Simulation summary

## Sr3MnNb2O9 (space group P-3m1, no. 164)
r2SCAN+U results
heat of formation: -3.13 eV per atom

## Ba2Cu2S (space group R-3m, no. 166)
DFT-r2SCAN results
crystallographic density D_x: 5.13 g cm⁻³
energy above the lowest-energy combination of other phases: 83 meV per atom
cohesive energy: 3.87 eV per atom
DOS(E_F): 0.37 per eV per atom

## Ra2SrCl6 (space group P-3m1, no. 164)
r2SCAN+rVV10 results
net magnetization: 0.00 μB/atom

## manganic oxide (space group Immm, no. 71)
r2SCAN+U results
crystallographic density D_x: 4.93 g cm⁻³
energy above the lowest-energy combination of other phases: 95 meV per atom
DOS(E_F): 0.23 per eV per atom
measured: Mn2O3 (phase not stated): density 4.8 g/cm³

## ordered YCd0.5Hg0.5 (space group P4/mmm, no. 123)
PET-OMAD-S (machine-learned potential) results
polycrystalline shear modulus in the Voigt-Reuss-Hill approximation: 25.86 GPa
Young's modulus (Voigt–Reuss–Hill average): 68.26 GPa
highest Gamma-point phonon wavenumber of the calculated cell: 163.4 cm-1
mixing enthalpy with respect to Pm-3m YCd and Pm-3m YHg: 0.922 meV per atom
Poisson's ratio from the Hill-averaged bulk and shear moduli: 0.320
aggregate compressional wave velocity V_P: 3.447 km/s

## NaPrTe2 (space group Fd-3m, no. 227)
DFT-PBE results
crystallographic density D_x: 5.06 g cm⁻³
energy above the lowest-energy combination of other phases: -59 meV per atom

## CaC2 (space group I4/mmm), +2.4% biaxial strain in the (100) plane
DFT-PBEsol results
min. optical phonon freq. at Γ (imag. as negative): 227.0 cm-1

## MoP (space group P-6m2), +1.5% uniaxial strain along [1-100]
PET-OMAD-S (machine-learned potential) results
V/N: 14.2 Å³/atom
measured: unstrained MoP (P-6m2): volume 14.35 Å³/atom (diffraction)

## KSbTe2 (space group R-3m, no. 166)
HSE06 with spin-orbit coupling results
theoretical energy gap: 1.00 eV

## NaCl-type lithium iodide, (001) in-plane biaxial strain of +0.75%
DFT-PBEsol results
crystallographic density D_x: 4.278 g cm⁻³
average nearest-neighbor distance ⟨d_NN⟩: 2.938 angstrom
shortest I nearest-neighbour distance: 2.938 angstrom
distance from I to its farthest first-shell neighbor: 2.973 angstrom
(001) out-of-plane strain: -0.439 %
measured: unstrained LiI (B1, Fm-3m): density 4.06 g/cm³

## wurtzite AlN (space group P63mc), at 4.5 GPa
DFT-PBE results
m_h* (harmonic average over directions): 0.663 m_e

## h-boron nitride (space group P63/mmc, no. 194)
DFT-HSE06 results
theoretical energy gap: 5.47 eV
measured: band gap 6.5 eV (hexagonal, approximate)

## K3BaSbTe (space group Pmma, no. 51)
r2SCAN+rVV10, at 300 K with vibrations results
r2SCAN volume at room temperature including vibrational effects: 38.59 Å³/atom

## SrBiSb (space group P21/m)
linear response in PBEsol results
electron-phonon interaction constant λ: 0.54

## Ti3Pt3ZnSb2 (space group P3m1, no. 156)
DFT-r2SCAN results
energy above the lowest-energy combination of other phases: 21 meV per atom

## Hf2Pd (space group I4/mmm), (001) surface
r2SCAN+rVV10 results
vacuum work function: 4.47 eV

## SrPt2Ga2 (space group P4/nmm, no. 129)
DFT-r2SCAN results
theoretical energy gap: 0.00 eV

## Sr2CrGaO5 (space group Ima2)
PBE+U results
heat of formation: -2.75 eV per atom

## Sr2Mg2Au (space group Immm, no. 71)
DFT-PBEsol results
V/N: 29.8 Å³/atom

## NbPtIn (space group P-62m, no. 189)
DFT-r2SCAN results
net magnetization: 0.00 μB/atom

## La3InB (space group Pm-3m)
DFT-PBE results
crystallographic density D_x: 5.928 g cm⁻³
average nearest-neighbor distance ⟨d_NN⟩: 2.889 angstrom
unit-cell parameter a: 5.336 angstrom
⟨d_NN⟩ (B site, 6-fold coordination): 2.668 angstrom

## ScAgSe2 (space group P-3m1, no. 164), (0001) in-plane biaxial strain of -0.75%
DFT-PBEsol results
min. optical phonon freq. at Γ (imag. as negative): 64.64 cm-1
directionally averaged lattice thermal conductivity κ_L at room temperature: 1.281 W/m·K
basal-plane (⊥ c) lattice thermal conductivity at room temperature: 1.423 W/m·K
κ_L,c(300 K): 0.996 W/m·K
mean κ_lat of the monoisotopic crystal at room temperature: 1.283 W/m·K

## LaGaGe (space group I41md, no. 109), (112) slab
DFT-r2SCAN results
γ_surf: 0.79 J m⁻²

## In2NSb (space group R3m, no. 160), fixed In2NAs cell
DFT-PBE results
remark: doubtful
⟨v_F⟩: 4.770 10⁵ m/s

## TiTaNb2 (space group Pmmm, no. 47)
DFT-PBE results
heat of formation: 0.04 eV per atom

## alpha-elemental magnesium
PET-OMAD-S (machine-learned potential) results
polycrystalline shear modulus in the Voigt-Reuss-Hill approximation: 19.65 GPa
Young's modulus (Voigt–Reuss–Hill average): 49.75 GPa
second-order elastic constant C11: 62.87 GPa
second-order elastic constant C12: 25.17 GPa
second-order elastic constant C13: 18.91 GPa
second-order elastic constant C33: 67.65 GPa
measured: shear modulus 17.3 GPa (A3, 298 K), Young's modulus 45 GPa (hcp, 298 K), C11 59.3 GPa (hexagonal, single crystal, 298 K), C12 26.1 GPa (hcp), C13 20.8 GPa (single crystal, 298 K, adiabatic), C33 61 GPa (hexagonal, single crystal, 293 K, isothermal)

## BiSn2Te2 (space group R-3m)
DFT-r2SCAN results
net magnetization: 0.00 μB/atom

## TeO2 (space group P3221)
r2SCAN, of the electrons alone, at long wavelengths results
refractive index (RI): 2.140
birefringence: 0.278
measured: TeO2 (P41212): refractive index 2.27 (at 633 nm); TeO2 (tellurite, Pbca): size of the birefringence 0.35 (single crystal, at 671 nm)

## VW3N4 (space group P-6m2, no. 187)
DFT-PBEsol results
min. optical phonon freq. at Γ (imag. as negative): 82.67 cm-1

## Li2BaTiSe4 (space group Fddd, no. 70)
DFT-PBE results
net magnetization: 0.00 μB/atom

## NaAuTe (space group P63/mmc, no. 194)
HSE06+D3 results
theoretical energy gap: 0.00 eV

## Zn2ThSiN4 (space group I-42m, no. 121)
DFT-HSE06 results
V/N: 11.9 Å³/atom